We ran DFT (r2SCAN) on the Mg-Cr-Al compound MgCr2Al10 [Cmcm] and found that its formation energy is -0.06 eV/atom.
We ran r2SCAN+rVV10 on UBr3Cl [C2/m] and found that its formation energy is -1.74 eV/atom. Experiment gives UBr3Cl (phase not stated) a formation enthalpy of -852.3 kJ/mol (single crystal, 298.15 K, solution calorimetry).
When the calcium tin fluoride CaSnF6 [R-3] is calculated with DFT (r2SCAN), the formation energy is -3.32 eV/atom.
When CaGa2SiN4 [I-42m] is calculated with OFR2, the formation energy is -0.93 eV/atom.
When Al8N5P3 [P3m1] is calculated with DFT-PBEsol, the formation energy is -0.85 eV/atom.
When the Ni-Pt-Zn compound NiPt9Zn2 [P4/mmm] is calculated with DFT (r2SCAN), the formation energy is -0.28 eV/atom.
When the silver lead titanium oxide AgPb27Ti2O33 [P1] is calculated with r2SCAN+rVV10, the formation energy is -1.36 eV/atom.
We ran DFT (r2SCAN) on a randomly substituted solid solution of Zr2Si0.75Ni0.25 [I4/mcm] and found that its formation energy is -0.66 eV/atom.
We ran DFT (r2SCAN) on the Sm-Pd-Cu compound Sm2Pd5Cu5 [Amm2] (spin-paired calculation) and found that its formation energy is -0.47 eV/atom.
We ran PET-OMat-S (machine-learned potential) on the Ag-Li compound Ag5Li4 [I4/mmm] and found that its formation energy is -0.06 eV/atom.
We ran DFT-PBEsol on Rb2KI3Br6 [C2/m] and found that its formation energy is -1.10 eV/atom.
When Nb4H3Se2S6 [P-6m2] is calculated with r2SCAN+rVV10, the formation energy is -1.02 eV/atom.
When the Ca-Bi compound Ca3Bi2 [R-3c] is calculated with DFT-PBEsol, the formation energy is -0.79 eV/atom. Experiment gives Ca3Bi2 (phase not stated) a formation enthalpy of -528 kJ/mol.
We ran DFT (r2SCAN) on the Fe-Rh-Pd compound Fe8Rh3Pd [I4/mmm] and found that its formation energy is -0.14 eV/atom.
When the Zr-Nb-Zn compound Zr4NbZn3 [P4/mmm] is calculated with DFT (r2SCAN), the formation energy is -0.21 eV/atom.
When B2 NiAl [Pm-3m] is calculated with optB88-vdW (remark: doubtful: it includes the strain energy of another functional's geometry), the formation energy is -0.66 eV/atom. Experiment gives it a formation enthalpy of -133 kJ/mol, or -0.687 eV per atom (at room temperature, by solution calorimetry).
We ran r2SCANh on TiPoO4 [P2/c] and found that its formation energy is -2.20 eV/atom.
We ran r2SCAN+rVV10 on C18H22N2O4 [P-1] and found that its formation energy is -0.26 eV/atom.
When the hafnium tantalum vanadium carbide Hf5TaVC3 [P3m1] is calculated with hybrid DFT (HSE06) (remark: doubtful: it includes the strain energy of another functional's geometry), the formation energy is -0.54 eV/atom.
We ran DFT (r2SCAN) on melilite-type Er2Be2GeO7 and found that its formation energy is -3.16 eV/atom.
We ran DFT (LDA) on the tin oxide Sn2O3 [R-3] (remark: doubtful: it includes the strain energy of another functional's geometry) and found that its formation energy is -1.77 eV/atom.
When YFeAsO6 [Pna2_1] is calculated with r2SCAN+U+rVV10, the formation energy is -2.12 eV/atom.
When a random alloy of Cr0.5Ni0.5Si [P213] is calculated with DFT (r2SCAN), the formation energy is -0.28 eV/atom.
When the barium titanium fluoride BaTiF6 [R-3m] is calculated with RPA@r2SCAN, the formation energy is -3.80 eV/atom.
When the tantalum cobalt arsenide TaCo2As3 [P6_3/mmc] is calculated with r2SCAN+rVV10, the formation energy is -0.32 eV/atom.
We ran PET-MAD-S 1.6 (machine-learned potential) on Sn7Ge5Si2 [Cm] and found that its formation energy is 0.07 eV/atom.
When the thallium mercury sulfide Tl2Hg3S4 [C2/c] is calculated with RPBE (remark: it relaxed far from the starting structure), the formation energy is -0.17 eV/atom.
We ran DFT (r2SCAN) on the Ba-Zn-Al compound Ba2ZnAl2 [Immm] (remark: doubtful: it includes the strain energy of another functional's geometry) and found that its formation energy is -0.19 eV/atom.
When LaMgSn [P63/mmc] is calculated with DFT (r2SCAN), the formation energy is -0.69 eV/atom.
We ran WC on BaAu [Pm-3m] (remark: doubtful: it includes the strain energy of another functional's geometry) and found that its formation energy is -0.67 eV/atom.
We ran optB86b-vdW on the titanium tantalum selenide TiTaSe [P4/nmm] and found that its formation energy is -0.77 eV/atom.
When the sodium aluminum oxide Na3AlO3 [P2_1/c] is calculated with DFT (r2SCAN), the formation energy is -2.21 eV/atom.